Simulation summary

[PET-OMAD-S (machine-learned potential)] AlBaGeH [P3m1, No. 156]: S at 298.15 K = 111.48 J/(mol K)
[DFT (PBEsol)] zircon-type LuPO4 [I41/amd], at 3 GPa: frequency of the lowest Γ-point optical mode (negative values denote imaginary frequencies) = 100.3 cm⁻¹, average linear thermal expansion coefficient at 300 K = 3.716 ppm/°C, CTE perpendicular to c at 300 K = 2.980 ppm/°C, linear thermal expansion coefficient parallel to the c axis at 300 K = 5.189 ppm/°C, Gruneisen gamma at 300 K = 0.774, C_p(300 K) = 100.20 J/(mol K) [measured: LuPO4 (I41/amd) at ambient pressure: linear thermal expansion coefficient = 6 10⁻⁶/K (in the basal plane, 298 to 1273 K, high-temperature powder XRD), linear thermal expansion coefficient = 7.2 10⁻⁶/K (along c, 298 to 1273 K, high-temperature powder XRD), heat capacity = 99.72 J/(mol K) (298.15 K, fit to adiabatic and drop calorimetry); LuPO4 (zircon, I41/amd) at ambient pressure: linear thermal expansion coefficient = 6.44 10⁻⁶/K (298 to 1273 K, average over axes, high-temperature XRD)]